Q: What cell volume V has been measured for K3Nb3B2O12 (P-62m, 20 atoms per cell, diffraction)?
A: 265.8 Å³.

Task: give the experimental result for LaGa2 (C32, P6/mmm, 3 atoms per cell).
Answer: cell volume V 71.44 Å³

Task: give the experimental result for Sr2ZnGe2O7 (P-421m, Z = 2, diffraction).
Answer: cell volume V 356.2 Å³

Task: give the experimental result for ZnCu3(OH)6Cl2 (herbertsmithite, rhombohedral, R-3m, hexagonal axes, 54 atoms per cell, hexagonal setting, diffraction).
Answer: cell volume V 568.8 Å³

Q: What cell volume V has been measured for ZnBaCe2S5 (tetragonal, I4/mcm, 36 atoms per cell)?
A: 854.6 Å³.

Q: What cell volume V has been measured for Co21B6W2 (Fm-3m, Z = 4, diffraction)?
A: 1157 Å³.

Q: What cell volume V has been measured for SmGaSb2 (C2221, Z = 4, 295 K, diffraction)?
A: 412.4 Å³.

Task: give the experimental result for Ti (hcp, P63/mmc, 2 atoms per cell).
Answer: cell volume V 35.2 Å³